First-principles data

| Compound | Space group | Method | Formation energy per atom [eV per atom] | experimental value |
|---|---|---|---|---|
| BeSi3B21As3 | Cm | r2SCAN+rVV10 | -0.11 | - |
| O3-NaRhO2 | R-3m | r2SCAN | -1.35 | - |
| Sr3SnN | C2/m | r2SCAN+rVV10 | -0.80 | - |
| lanthanum yttrium cobalt phosphide La3YCo8P8 | P4/mmm | r2SCAN | -1.02 | - |
| cesium lithium thallium selenide CsLiTl2Se2 | Pmc2_1 | r2SCAN+rVV10 | -0.88 | - |
| rubidium cerium uranium telluride Rb4CeU3Te8 | R-3m | r2SCAN+rVV10 | -1.35 | - |
| M'-YTaO4 | P2/c | r2SCAN | -3.56 | formation enthalpy -2067 kJ/mol (M' monoclinic, powder, 298 K, oxide melt solution calorimetry with literature oxide enthalpies) |
| Pd4GeSi | Pnma | r2SCAN | -0.62 | - |
| TaS2Cl2 | Fddd | r2SCAN | -1.18 | - |
| SnCd4Ge3As8 | I-4m2 | PBEsol | 0.00 | - |
| NaAg2AlCl6 | R3 | r2SCAN+SOC | -1.37 | - |
| niobium oxide Nb2O5 | C2 | r2SCAN | -2.54 | Nb2O5 (phase not stated): formation enthalpy -1945.4 kJ/mol |
| TiHfLa3LiO9 | P2_1/c | r2SCAN | -3.58 | - |
| AsTe2 | Pnma | r2SCAN+rVV10 | 0.09 | - |
| SrIn2P2 | R-3m | r2SCAN+rVV10 | -0.78 | - |
| rubidium thallium aluminum fluoride RbTl2Al3F12 | R-3m | r2SCAN | -3.38 | - |